Calculated properties

DFT (PBEsol) run on Cs2Li2SSe [P4mm] finished: formation energy from the elements = -1.23 eV atom⁻¹
DFT (r2SCAN) run on Fe₃Pd₅ [Cmmm, #65] finished: formation energy from the elements = -0.13 eV atom⁻¹
DFT (r2SCAN) run on Y₅Ge₃ [I4/mcm, #140] finished: formation energy from the elements = -0.85 eV atom⁻¹; vs experimental value: Y5Ge3 (P63/mcm): formation enthalpy = -718.4 kJ/mol (298.15 K)
r2SCAN+rVV10 run on TaSeS [P2/m, #10] finished: formation energy from the elements = -1.08 eV atom⁻¹
vdW-DF-cx run on Ta₂MoO₆ [P4₂/mnm, #136] (remark: doubtful: it includes the strain energy of another functional's geometry) finished: formation energy from the elements = -2.59 eV atom⁻¹
HSE06+D3 run on rutile GeO₂ finished: formation energy from the elements = -1.80 eV atom⁻¹; vs experimental value: formation enthalpy = -138.6 kcal/mol (tetragonal, 298 K)
HSE06+D3 run on PbSn₁₁S₂₄ [R3̄, #148] finished: formation energy from the elements = -0.47 eV atom⁻¹
r2SCAN+rVV10 run on TlNpCl₆ [P3̄1c, #163] finished: formation energy from the elements = -1.71 eV atom⁻¹
DFT (r2SCAN) run on La₆Mg₂₃C [Fm3̄m, #225] finished: formation energy from the elements = -0.14 eV atom⁻¹
r2SCAN+SOC run on La₂Ge₂S [R3̄m, #166] finished: formation energy from the elements = -1.42 eV atom⁻¹
DFT (r2SCAN) run on LaGaOS₂ [Pca2₁, #29] finished: formation energy from the elements = -2.17 eV atom⁻¹
DFT (r2SCAN) run on NbFe₄Pt₅ [P4/mmm, #123] finished: formation energy from the elements = -0.41 eV atom⁻¹
DFT (r2SCAN) run on Tl₂UOs₃O₁₂ [R3̄m, #166] finished: formation energy from the elements = -1.56 eV atom⁻¹
DFT (r2SCAN) run on BaAgZn₂ [R3m, #160] finished: formation energy from the elements = -0.21 eV atom⁻¹
HSE06, corrected for spin-orbit coupling run on ZrIrSn [P6̄2c, #190] finished: formation energy from the elements = -0.93 eV atom⁻¹
DFT (r2SCAN) run on KGaO₂ [Pbca, #61] finished: formation energy from the elements = -2.05 eV atom⁻¹
DFT (r2SCAN) run on zircon-type LuVO₄ [I4₁/amd, #141] finished: formation energy from the elements = -3.25 eV atom⁻¹
r2SCAN+rVV10 run on BaHgPF [P4/nmm, #129] finished: formation energy from the elements = -1.89 eV atom⁻¹
r2SCAN+U run on Sr₃Mo₂O₇ [C2/c, #15] finished: formation energy from the elements = -2.72 eV atom⁻¹
DFT (r2SCAN) run on Ba3Zn3Al [C2/m] finished: formation energy from the elements = -0.19 eV atom⁻¹
DFT (r2SCAN) run on ThNi₂Al₃ [P6/mmm, #191] finished: formation energy from the elements = -0.67 eV atom⁻¹
DFT (r2SCAN) run on La₂Ni₂Ga [Cmmm, #65] finished: formation energy from the elements = -0.43 eV atom⁻¹
r2SCAN+rVV10 run on K₂BaCeBr₈ [Pmmm, #47] finished: formation energy from the elements = -1.99 eV atom⁻¹
DFT (r2SCAN) run on orthorhombic YNiO₃ finished: formation energy from the elements = -2.52 eV atom⁻¹